Task: estimate the r2SCAN, at 300 K with vibrations result for AlB2-type B2Ti.
Answer: average volume per atom 8.6 Å3/atom
Experiment gives B2Ti (P6/mmm) a volume of 8.55 Å³/atom (diffraction).

Task: estimate the r2SCAN result for N4TiZr3 [Pm-3m].
Answer: real part of the dielectric function at 633 nm -12 and imaginary permittivity ε″ at 633 nm 2.0

Q: What does an estimate of the branch point (r2SCAN+rVV10) give for Mg3Al2SnTe8 [P-4]?
A: The charge neutrality level above the VBM is 0.85 eV.

Task: estimate the PBEsol result for Cd2HgMgSe4 [I-42m].
Answer: lowest optical phonon frequency at Γ (imaginary shown as negative) 33.41 1/cm

Q: What does r2SCAN give for SrYb2(PO4)2·2H2O [C2/m]?
A: The ρλ along the worst axis is 334 ×10⁻¹⁶ Ω m².

Task: estimate the r2SCAN+rVV10 result for a substitutionally disordered alloy of TixZr1−xS3 (x = 0.233) [P21/m].
Answer: formation energy -1.37 eV atom⁻¹

Task: estimate the r2SCAN result for Pb2ZrSnO6 [Pm].
Answer: average volume per atom 14.2 Å3/atom

Q: What does HSE06 give for Ni2PdTe3 [P21/m]?
A: The computed VBM–CBM gap is 0.00 eV.